DFT-r2SCAN run on orthorhombic Ba4Sn4O11 (space group Amm2, #38) finished: volume = 15.2 Å³/atom
DFT-r2SCAN run on orthorhombic Ca2PtAuAl4 (space group Amm2, #38) finished: volume = 20.1 Å³/atom
HSE06+D3 run on rhombohedral BiInTe3 (space group R3m, #160) finished: volume = 32.9 Å³/atom
r2SCAN+rVV10+SOC run on RuCo2Al3 (space group P4/mmm) finished: volume = 11.9 Å³/atom
DFT-r2SCAN run on Cs5F4I (space group C2/m) finished: volume = 34.1 Å³/atom
r2SCAN+SOC run on tetragonal SrYZn (space group I4/mmm, #139) finished: volume = 32.2 Å³/atom
AM05 run on monoclinic tungsten pentoxide (space group C2/c, #15), ε_biax = -1% in the (001) plane finished: volume = 11.6 Å³/atom
PET-OMAD-S+D3(BJ) (machine-learned potential) run on monoclinic C4HN5 (space group P21/c, #14), +1.5% [100] uniaxial strain finished: volume = 12.1 Å³/atom; vs observed: unstrained C4HN5 (P21/c): volume 12.72 Å³/atom (200 K, diffraction)
r2SCAN+U run on tetragonal MnTi2O4 (space group I41/a, #88) finished: volume = 11.6 Å³/atom
DFT-r2SCAN run on Nb3V2Ru3 (space group Amm2) finished: volume = 15.1 Å³/atom
DFT-r2SCAN run on tetragonal Sr2Cu4As3P (space group P-4m2, #115) finished: volume = 18.2 Å³/atom
DFT-PBEsol run on A-type lanthanum oxide, -1.5% [11-20] uniaxial strain finished: volume = 15.9 Å³/atom; vs observed: unstrained La2O3 (Ia-3): volume 18.62 Å³/atom (diffraction)
r2SCAN+rVV10 run on monoclinic Nb2SeO6 (space group C2, #5) finished: volume = 13.5 Å³/atom
r2SCAN+rVV10 run on orthorhombic antimony thiophosphate (space group C2221, #20) finished: volume = 25.6 Å³/atom; vs observed: SbPS4 (P-1): volume 25.58 Å³/atom (293 K, diffraction)
DFT-PBEsol run on trigonal PtSi4C4Sn (space group P3m1, #156) finished: volume = 12.6 Å³/atom
DFT-r2SCAN run on rhombohedral Sr2CuO2Cl (space group R-3m, #166) finished: volume = 21.3 Å³/atom; vs observed: Sr2CuO2Cl (P3121): volume 21.34 Å³/atom (diffraction)
r2SCAN+rVV10 run on monoclinic potassium hydroxide (space group P21/c, #14) finished: volume = 13.2 Å³/atom; vs observed: volume 14.04 Å³/atom (diffraction)
SevenNet-0 (machine-learned potential) run on rhombohedral MoPd4 (space group R-3m, #166), ε_biax = +0.75% in the (0001) plane finished: volume = 15.6 Å³/atom
DFT-r2SCAN run on monoclinic Ca2HfZrN4 (space group P2/m, #10) finished: volume = 13.1 Å³/atom
DFT-r2SCAN run on tetragonal V2FeAl (space group I4/mmm, #139) finished: volume = 13.2 Å³/atom
r2SCAN+rVV10 run on orthorhombic CaAu2GeS4 (space group I222, #23) finished: volume = 23.0 Å³/atom
DFT-PBEsol run on orthorhombic dichromium boride, ε_biax = +1.2% in the (001) plane finished: volume = 9.3 Å³/atom; vs observed: unstrained Cr2B (I4/mcm): volume 9.67 Å³/atom (diffraction)
DFT-r2SCAN run on hexagonal LaMg3N3 (space group P63/mmc, #194) finished: volume = 14.3 Å³/atom
DFT-r2SCAN run on tetragonal CuCd2GaTe4 (space group I-42m, #121) finished: volume = 31.1 Å³/atom
DFT-r2SCAN run on TiMn (space group Pm-3m) finished: volume = 13.9 Å³/atom
DFT-r2SCAN run on rhombohedral Mg2Zn7 (space group R-3m, #166) finished: volume = 15.9 Å³/atom
DFT-r2SCAN run on monoclinic LaCuO2 (space group C2/m, #12) finished: volume = 18.1 Å³/atom; vs observed: LaCuO2 (R-3m): volume 18.10 Å³/atom (diffraction)
DFT-r2SCAN run on rhombohedral Sc8P3Te4Se (space group R-3m, #166) finished: volume = 22.2 Å³/atom
r2SCAN+rVV10 run on TaAt4 (space group C2/m) finished: volume = 39.0 Å³/atom
DFT-r2SCAN run on monoclinic SrAs2P (space group C2/m, #12) finished: volume = 24.5 Å³/atom
DFT-r2SCAN run on Nb3Te2 (space group P21/m) finished: volume = 22.6 Å³/atom
DFT-r2SCAN run on DyFeO3 (space group P63cm) finished: volume = 12.4 Å³/atom; vs observed: DyFeO3 (Pnma): volume 11.31 Å³/atom (293 K, diffraction)